DFT results

Task: estimate the HSE06 result for Sc4CdZnO8 (F-43m).
Answer: lattice constant a 8.869 Å

Q: What does r2SCAN give for Ga3AlP2As2 (P3m1)?
A: The lattice constant a is 3.922 Å, the lattice constant c is 12.93 Å, the density is 4.318 g/cm³, the mean distance to the nearest neighbour is 2.390 Å, the shortest distance from Al to its first shell of neighbours is 2.388 Å and the longest distance from Al to its first shell of neighbours is 2.465 Å.

In the lab, C12H28NiP2Se4 (P21/c) shows a = 9.287 Å (single crystal, 100 K, single-crystal X-ray diffraction, on the paper's own axes).
Task: estimate the r2SCAN+rVV10 result for C12H28NiP2Se4 (P21/c) (at p = 1.5 GPa).
Answer: lattice constant a 8.969 Å, lattice constant b 10.20 Å, lattice constant c 12.38 Å, density 2.272 g/cm³, mean distance to the nearest neighbour 1.241 Å and shortest distance from P to its first shell of neighbours 1.818 Å

As measured, CaZn2N2 (P-3m1) has a = 3.464, c = 6.01 Å (powder X-ray diffraction).
Q: What does HSE06 give for CaZn2N2 (P-3m1)?
A: The lattice constant a is 3.448 Å and the lattice constant c is 5.987 Å.

Task: estimate the r2SCAN result for FeGa2Se4 (P-42m) (remark: not the ground state).
Answer: lattice constant a 5.442 Å, lattice constant c 5.729 Å, density 5.002 g/cm³ and mean distance to the nearest neighbour 2.431 Å

In experiments on NiS (R3m), a = 9.611, c = 3.151 Å (millerite).
Q: What does optB86b-vdW give for millerite (NiS) (R3m)?
A: The lattice constant a is 9.509 Å and the lattice constant c is 3.133 Å.

Q: What does r2SCAN give for Ti2CO (I41/amd)?
A: The lattice constant a is 4.274 Å and the lattice constant c is 8.728 Å.

Q: What does r2SCAN give for InAsS (P21/m) (+1.6% uniaxial strain along [100])?
A: The lattice constant a is 4.090 Å, the lattice constant b is 3.888 Å, the lattice constant c is 8.489 Å, the density is 5.479 g/cm³, the mean distance to the nearest neighbour is 2.534 Å and the shortest distance from S to its first shell of neighbours is 2.544 Å.

Task: estimate the r2SCAN result for Sn3As2Se6 (P-3).
Answer: lattice constant a 7.296 Å, lattice constant c 6.806 Å, density 5.186 g/cm³ and mean distance to the nearest neighbour 2.583 Å

Measurements on ScNiSn (P-62m) find a = 7.202, c = 3.533 Å.
Q: What does r2SCAN give for ScNiSn (P-62m)?
A: The lattice constant a is 7.141 Å, the lattice constant c is 3.580 Å, the density is 7.006 g/cm³, the mean distance to the nearest neighbour is 2.694 Å and the shortest distance between two atoms is 2.620 Å.

Q: What does r2SCAN+rVV10 give for SnTiS2Se2 (P3m1)?
A: The lattice constant a is 3.625 Å, the lattice constant c is 24.21 Å, the density is 4.684 g/cm³ and the mean distance to the nearest neighbour is 2.545 Å.

As measured, KCl (Fm-3m) has a = 6.293 Å (cubic).
Q: What does vdW-DF2 give for potassium chloride?
A: The lattice constant a is 6.346 Å.

As measured, NaAl11O17 (P63/mmc) has a = 5.58, c = 22.45 Å (β-alumina).
Q: What does B3LYP give for diaoyudaoite (sodium beta-alumina)?
A: The lattice constant a is 5.621 Å and the lattice constant c is 22.685 Å.

Q: What does PBEsol give for K2HfTaO6 (P4/mmm)?
A: The lattice constant a is 5.743 Å, the lattice constant c is 4.059 Å, the density is 6.618 g/cm³ and the mean distance to the nearest neighbour is 2.172 Å.

Q: What does r2SCAN give for ordered Hg0.875Zn0.125Te (Amm2)?
A: The lattice constant a is 4.602 Å, the lattice constant b is 18.41 Å and the lattice constant c is 13.05 Å.

As measured, CaMoO4 (I41/a) has a = 5.23, c = 11.44 Å.
Task: estimate the PBEsol result for scheelite-type calcium molybdate (I41/a).
Answer: lattice constant a 5.205 Å and lattice constant c 11.30 Å

Task: estimate the r2SCAN+rVV10 result for ZrSeTe (P3m1) (+1.2% (0001) biaxial strain).
Answer: lattice constant a 3.925 Å, lattice constant c 19.42 Å, density 5.725 g/cm³, mean distance to the nearest neighbour 2.796 Å, shortest distance from Te to its first shell of neighbours 2.895 Å and longest distance from Te to its first shell of neighbours 2.921 Å

Q: What does PBEsol give for a thin (001)-oriented layer of germanium ditelluride (~12 Å thick)?
A: The lattice constant a is 6.297 Å, the lattice constant b is 6.297 Å, the mean distance to the nearest neighbour is 2.623 Å and the height between the outermost atoms is 9.632 Å.

Q: What does HSE06 give for Pb at the Ca position in calcium tungstate (I41/a) (dopant: Pb, 12.5%)?
A: The lattice constant a is 5.294 Å, the lattice constant c is 11.50 Å, the mean distance from the doped site to its 8 nearest neighbours is 2.580 Å and the change in volume per atom is 2.045 %.

In experiments on BaCN2 (orthorhombic, Pn21a or Pnma), the density is 3.11 g/cm³ (single crystal, X-ray density, X-ray diffraction).
Q: What does HSE06 give for barium cyanamide (R-3m)?
A: The lattice constant a is 4.297 Å, the lattice constant c is 15.32 Å, the density is 3.606 g/cm³, the mean distance to the nearest neighbour is 1.625 Å, the shortest distance from C to its first shell of neighbours is 1.230 Å and the longest distance from C to its first shell of neighbours is 1.230 Å.

Q: What does HSE06 give for La3NOS2 (C2/m)?
A: The lattice constant a is 15.85 Å, the lattice constant b is 4.076 Å, the lattice constant c is 10.05 Å, the density is 5.276 g/cm³, the mean distance to the nearest neighbour is 2.499 Å and the β of the conventional cell is 98.02 °.

Q: What does r2SCAN give for ZrCu2Si2 (Fmmm)?
A: The lattice constant a is 5.296 Å, the lattice constant b is 5.298 Å, the lattice constant c is 10.16 Å, the density is 6.399 g/cm³, the mean distance to the nearest neighbour is 2.424 Å and the mean distance from Si to its 5 nearest neighbours is 2.326 Å.

In experiments on EuF3 (Pnma), a = 6.623, b = 7.018, c = 4.396 Å (293 K, X-ray diffraction, on the paper's own axes).
Q: What does LDA give for orthorhombic europium(III) fluoride?
A: The lattice constant a is 6.517 Å, the lattice constant b is 6.900 Å and the lattice constant c is 4.278 Å.

Task: estimate the r2SCAN result for AgCu5 (Amm2).
Answer: lattice constant a 4.240 Å, lattice constant b 2.619 Å, lattice constant c 13.51 Å, density 9.418 g/cm³, mean distance to the nearest neighbour 2.521 Å and shortest distance between two atoms 2.468 Å